DFT results

Within PBE linear response, Co5H (I4/m) (transition: Curie) is found to have a Weiss constant θ from linear-response Jij of 1716 K and a width of the magnon spectrum calculated by linear response of 962 meV. Within DFT-PBEsol, a neutral V_Al center (site 2 of 3) in AlGaN2 (P3m1) (supercell size: 48 atoms) is found to have an average outward displacement of the defect's nearest neighbors of 0.229 angstrom and a displacement d_max of the most displaced host atom of 0.266 angstrom. As measured, LiO4VZn (spinel, Fd-3m) has a density of 4.34 g/cm³ (high-pressure spinel form, X-ray density). Within DFT (r2SCAN), LiO4VZn (I2_12_12_1) is found to have a D_calc of 3.75 g/cm³, a formation energy ΔEcp relative to the most competing phases of 17 meV per atom and a cohesion energy of 5.03 eV per atom. Within DFT (r2SCAN), GdH4Mo2Nb3 (P4/mmm) is found to have a D_calc of 8.45 g/cm³, a cohesion energy of 4.70 eV per atom and an electronic density of states at the Fermi level N(EF) of 0.35 per eV per atom. N6V2Y3 (I4/mmm) was studied in DFT-PBE, where its enthalpy of formation equals -1.33 eV per atom. When OSTh (P4/nmm) is measured, the band gap is 2.22 eV (single crystal, single-crystal optical absorption). OSTh (P4/nmm) (temperature: 300, carriers: holes, doping: 19) was studied in derived from HSE06 and from r²SCAN's bands with HSE06's correction to the gap (with spin-orbit coupling), where its bandgap calculated with spin–orbit coupling (SOC) equals 1.89 eV. As measured, CaCd2Sb2 (P-3m1) has a volume of 28.44 Å³/atom (diffraction). CaCd2Sb2 (P-3m1) was studied in TPSS, where its cell volume per atom equals 29.0 Å³/atom. Within DFT (r2SCAN), Si4Te3Th5 (R3m) is found to have a cell volume per atom of 26.4 Å³/atom. LaVO2N (P212121) was studied in DFT (r2SCAN), where its D_calc equals 6.58 g/cm³ and its cohesion energy equals 6.49 eV per atom. Within DFT (r2SCAN), Ag3O8P2Pb (C2/m) is found to have a maximum local magnetic moment of 0.41 μB, a magnetic polarization J of 0.00 T and a min(E_non-FM) − EFM of -25 meV per magnetic atom. Cr3MgNa4O12 (Ia-3) was studied in Boltzmann equation in r²SCAN, where its relative coherence contribution to the lattice thermal conductivity at room temperature (BTE, r2SCAN) equals 60 %, its Tr(κL)/3 (r2SCAN, T = 300 K) equals 1.12 W m⁻¹ K⁻¹, its ratio of maximum to minimum directional lattice thermal conductivity at room temperature from the Boltzmann transport equation with the r2SCAN functional equals 1.00, its lattice thermal conductivity along the least conductive direction at room temperature (BTE, r2SCAN) equals 1.12 W m⁻¹ K⁻¹ and its average phonon linewidth-to-frequency ratio at room temperature from the Boltzmann transport equation with r2SCAN equals 5.3 %. Rb4Pb4Sn5 (I4mm) was studied in hybrid DFT (HSE06), where its calculated energy gap equals 1.58 eV. C2Ge3Si7 (Cm) was studied in DFT-PBEsol, where its calculated energy gap equals 0.00 eV. D022 Al3Ta (under biaxial strain of -3.6% in the (110) plane, other dimensions fixed) was studied in EAM (force field), where its min. optical phonon freq. at Γ (imag. as negative) equals 120.6 1/cm. MoPZr (P-62m) was studied in PBEsol, quasi-harmonic to first order, where its average linear thermal expansion coefficient at room temperature (PBEsol) equals 6.5 ppm/K, its PBEsol mean coefficient of linear thermal expansion (CLTE) between 300 and 1000 K equals 7.1 ppm/K, its average Grüneisen parameter at room temperature (PBEsol) equals 1.72 and its PBEsol thermal pressure coefficient at room temperature equals 4.10 MPa/K. Within DFT (r2SCAN), EuGaPd (Pnma) is found to have a maximum local magnetic moment of 6.75 μB, a magnetic polarization J of 0.00 T, an absolute spin polarisation at the Fermi level of 0.0 % and a min(E_non-FM) − EFM of -2 meV per magnetic atom.